DFT results

Q: What does DFT-HSE06 give for KDyS2 in #166 (remark: 4f levels left out)?
A: The calculated min. direct gap is 3.97 eV.

Task: estimate the DFT-HSE06 result for Ga5GeAs3Te in #1.
Answer: calculated min. direct gap 1.26 eV

Q: What does r2SCAN+rVV10 give for Cs2AgPuI6 in #12?
A: The calculated min. direct gap is 1.03 eV and the calculated energy gap including spin-orbit interaction is 0.86 eV.

Q: What does r2SCAN+U give for NiSn3(PO4)4 in #6?
A: The calculated min. direct gap is 1.42 eV and the calculated energy gap including spin-orbit interaction is 1.28 eV.

Q: What does DFT-HSE06 give for CsNiScBr6 in #149?
A: The calculated min. direct gap is 4.01 eV.

Q: What does GW (G0W0 from r2SCAN) give for BaZr(PO4)2 in P-3m1?
A: The calculated min. direct gap is 7.14 eV, the Z_VBM is 0.79, the quasiparticle residue at the bottom of the conduction band is 0.83, the calculated energy gap including spin-orbit interaction is 7.09 eV and the calculated lowest direct bandgap including spin-orbit interaction is 7.12 eV.

Task: estimate the DFT-HSE06 result for C2H4N8O2Zn in C2/c.
Answer: calculated min. direct gap 5.68 eV and calculated energy gap including spin-orbit interaction 5.64 eV

Task: estimate the DFT-HSE06 result for Rb2Pu2SnSe6 in C2/m.
Answer: calculated min. direct gap 0.99 eV

Task: estimate the DFT-HSE06 result for Ca2NiCoN2 in P42/mnm.
Answer: calculated min. direct gap 0.84 eV

Q: What does DFT-HSE06 give for Sr5Se7 in #2?
A: The calculated min. direct gap is 2.60 eV and the calculated energy gap including spin-orbit interaction is 2.47 eV.

Task: estimate the DFT-HSE06 result for Bi5Ru2O12 in #12.
Answer: calculated min. direct gap 1.61 eV

Q: What does DFT-HSE06 give for SrZnB2O5 in C2?
A: The calculated min. direct gap is 6.06 eV and the calculated energy gap including spin-orbit interaction is 5.53 eV.

Task: estimate the DFT-HSE06 result for TeO2 in #60.
Answer: calculated min. direct gap 3.75 eV, crystal density 5.27 g/cc and decomposition energy (negative if stable) 5 meV atom⁻¹
In the lab, TeO2 (alpha-TeO2 (paratellurite), P41212) shows a smallest direct gap of 3.79 eV (powder, diffuse reflectance spectroscopy). In the lab, TeO2 (paratellurite, P41212) shows a density of 6 g/cm³ (293 K).

Q: What does DFT-HSE06 give for Ca10V3O12(PO4)3F2 in #174?
A: The calculated min. direct gap is 5.54 eV and the calculated energy gap including spin-orbit interaction is 5.53 eV.

Task: estimate the r2SCAN+U result for K2NpI4Cl2 in #12.
Answer: calculated min. direct gap 1.56 eV and calculated energy gap including spin-orbit interaction 1.51 eV

Task: estimate the DFT-HSE06 result for Ba3Ga(BO3)3 in #148.
Answer: calculated min. direct gap 6.03 eV and calculated energy gap including spin-orbit interaction 5.88 eV